Simulation summary

[LDA] MgZnGe2As4 in I-4: mean atomic volume = 23.5 Å^3/atom
[r²SCAN+rVV10] Cs2BiCuBr6 in Fm-3m: mean atomic volume = 32.9 Å^3/atom
[PET-OMAD-S (machine-learned potential)] Cd4SnS5 in I4/mmm, at 2 GPa: mean atomic volume = 19.9 Å^3/atom
[r2SCAN] B2 VFe: mean atomic volume = 12.6 Å^3/atom [observed: volume = 12.32 Å³/atom (diffraction)]
[r2SCAN] Nb0.25Mn0.75B2 in P6/mmm, random alloy: mean atomic volume = 8.4 Å^3/atom
[r2SCAN] Sr4Sb2O9 in P21/c: mean atomic volume = 14.3 Å^3/atom
[HSE06] Ti4Rh4Sb3As in P-43m: mean atomic volume = 18.1 Å^3/atom
[HSE06] Na3SF in Pm-3m: mean atomic volume = 17.1 Å^3/atom
[r2SCAN] Ca3CoGa3 in C2/m: mean atomic volume = 23.1 Å^3/atom
[MACE-MPA-0 (machine-learned potential)] TaCoRh2 in P4/mmm: mean atomic volume = 14.0 Å^3/atom
[MS-B86bl] PdGaO2 in R-3m: mean atomic volume = 11.5 Å^3/atom
[PET-OMAD-S (machine-learned potential)] Ba2GaSi3 in Pmm2: mean atomic volume = 25.1 Å^3/atom
[r²SCAN+rVV10] C18H28N4O2S2Si in P-1: mean atomic volume = 9.3 Å^3/atom
[r2SCAN] Sr5Zn2Al in I4/mcm: mean atomic volume = 36.4 Å^3/atom
[r2SCAN] Ti6PtPb in F4132: mean atomic volume = 17.1 Å^3/atom
[r2SCAN] C15 ErPt2: mean atomic volume = 18.3 Å^3/atom [observed: volume = 18.11 Å³/atom (diffraction)]
[r2SCAN] Zr20Si13 in P2/m: mean atomic volume = 19.1 Å^3/atom
[rVV10] SbS in P-3m1, -0.5% biaxial strain in the (0001) plane: mean atomic volume = 26.4 Å^3/atom
[r²SCAN+rVV10] ordered Cs0.5Rb0.5CdBr3 in R32: mean atomic volume = 32.6 Å^3/atom
[r²SCAN+rVV10] AuAlTe2 in Ibam: mean atomic volume = 29.3 Å^3/atom
[r²SCAN+rVV10] C11H11NO6 in P-1: mean atomic volume = 9.1 Å^3/atom
[r2SCAN] FePt4 in R-3m: mean atomic volume = 14.8 Å^3/atom
[r2SCAN] AgBSe2 in Pna21: mean atomic volume = 19.4 Å^3/atom
[r2SCAN] Ge3Pb4C3 in R3m: mean atomic volume = 21.9 Å^3/atom
[r2SCAN] Rb2AgHg in P21/m: mean atomic volume = 41.8 Å^3/atom
[r²SCAN+rVV10] Sr3PdSn3Bi2 in P-62m: mean atomic volume = 29.7 Å^3/atom
[PET-OMAD-S+D3(BJ) (machine-learned potential)] Sc2Se3 in P-3m1: mean atomic volume = 22.1 Å^3/atom
[r2SCAN] Pd5Al3 in Pbam: mean atomic volume = 14.3 Å^3/atom
[r2SCAN] Ag3OF in C2/m: mean atomic volume = 14.9 Å^3/atom
[r2SCAN] NbW2Al in P4/mmm: mean atomic volume = 16.1 Å^3/atom
[r²SCAN+rVV10] LiAgPbCl6 in P-31c: mean atomic volume = 23.6 Å^3/atom
[r2SCAN] ZrNi2Si in P63/mmc: mean atomic volume = 13.7 Å^3/atom